DFT results

Q: What does HSE12s give for Zr6RuTe2 (P-62m)?
A: The volume is 21.4 Å³ per atom.

Q: What does r2SCAN give for ordered Ge0.75Si0.25O2 (P3221, No. 154)?
A: The volume is 13.3 Å³ per atom.

Task: estimate the SevenNet-0 (machine-learned potential) result for In3Ga5As8 (R3m) (at 2 GPa).
Answer: volume 25.0 Å³ per atom

Task: estimate the HSE06 result for Nb5Mo3 (P4/mmm, No. 123).
Answer: volume 16.8 Å³ per atom

Q: What does MACE-MPA-0 (a learned potential that was trained on PBE), at its own relaxed structure and not DFT's give for Fe3C-type Pd3Si?
A: The volume is 14.9 Å³ per atom.

Task: estimate the PBEsol result for Li2SnGeAs2 (P1, No. 1).
Answer: volume 20.1 Å³ per atom

Q: What does SevenNet-l3i5+D3(BJ) (machine-learned potential) give for BaGeAs2O8 (C2/m, No. 12) ((001) in-plane biaxial strain of -1%)?
A: The volume is 14.0 Å³ per atom.

Task: estimate the LDA result for B2 CuTi (Pm-3m, No. 221).
Answer: volume 13.6 Å³ per atom
Experimentally, CuTi (P4/mmm) has a volume of 14.08 Å³/atom (diffraction).

Task: estimate the r2SCAN result for CaY5S6 (C2/m, No. 12).
Answer: volume 21.3 Å³ per atom

Task: estimate the r2SCAN result for LuLiSSe (C2/m).
Answer: volume 22.7 Å³ per atom

Task: estimate the r²SCAN+rVV10 result for RbNaZnBr4 (P21/m, No. 11).
Answer: volume 31.0 Å³ per atom

Task: estimate the r2SCAN result for NaSbTeO6 (P-31c, No. 163).
Answer: volume 13.4 Å³ per atom

Q: What does r2SCAN give for Ra2HoTaO6 (Fm-3m, No. 225)?
A: The volume is 15.4 Å³ per atom.

Q: What does HSE06 give for Pd4AuSn (C2, No. 5)?
A: The volume is 16.1 Å³ per atom.

Q: What does r2SCAN give for Na10EuSn12 (I-43m, No. 217)?
A: The volume is 30.8 Å³ per atom.
As measured, it has a volume of 30.70 Å³/atom (diffraction).

Q: What does r²SCAN+U give for CsCuO2 (Cmcm, No. 63)?
A: The volume is 21.9 Å³ per atom.
Measurements on it find a volume of 21.59 Å³/atom (diffraction).

Task: estimate the r2SCAN result for CsRbCdZn2O4 (Cm).
Answer: volume 16.8 Å³ per atom

Q: What does r2SCAN give for TaNbW4 (P-1)?
A: The volume is 16.5 Å³ per atom.

Q: What does r2SCAN give for TiTaAu (P4/nmm, No. 129)?
A: The volume is 17.2 Å³ per atom.

Task: estimate the HSE06+D3 result for antimony trisulfide (Pnma, No. 62).
Answer: volume 23.0 Å³ per atom
As measured, it has a volume of 24.16 Å³/atom (diffraction).

Task: estimate the r2SCAN result for Sr4Zn3Ge (Pmm2, No. 25).
Answer: volume 30.9 Å³ per atom

Task: estimate the r2SCAN result for SrPd2In2 (I4/mmm, No. 139).
Answer: volume 23.6 Å³ per atom

Task: estimate the Stillinger-Weber (force field) result for Hg7S2Se2Te3 (R3m).
Answer: volume 29.4 Å³ per atom

Task: estimate the r2SCAN result for WMnIr6 (P4/mmm, No. 123).
Answer: volume 14.3 Å³ per atom

Q: What does SG4 give for rock-salt calcium telluride (Fm-3m, No. 225)?
A: The volume is 31.2 Å³ per atom.
Experiment gives it a volume of 31.93 Å³/atom (diffraction).

Q: What does PBEsol give for RbLiGa2S4 (I-4) (+2% biaxial strain in the (100) plane)?
A: The volume is 23.8 Å³ per atom.

Task: estimate the r²SCAN+U result for graftonite-type Mn3(PO4)2 (P21/c).
Answer: volume 12.0 Å³ per atom

Task: estimate the r2SCAN result for TiTaN (P3m1, No. 156).
Answer: volume 12.8 Å³ per atom

Q: What does PET-OMat-S (machine-learned potential) give for TiPd2Ag4 (C2/m, No. 12) (uniaxially strained by -0.5% along [010])?
A: The volume is 16.7 Å³ per atom.

Q: What does HISS give for D022-type trinickel aluminide (remark: doubtful: it relaxed to a cell whose proportions differ from the given one's by over 8%)?
A: The volume is 10.8 Å³ per atom.

Q: What does r²SCAN+rVV10 give for KAu (Pm-3m)?
A: The volume is 28.9 Å³ per atom.

Task: estimate the Stillinger-Weber (force field) result for zinc-blende ZnS ((110) in-plane biaxial strain of -0.8%).
Answer: volume 19.6 Å³ per atom
In experiments on unstrained ZnS (F-43m), the volume is 19.09 Å³/atom (diffraction).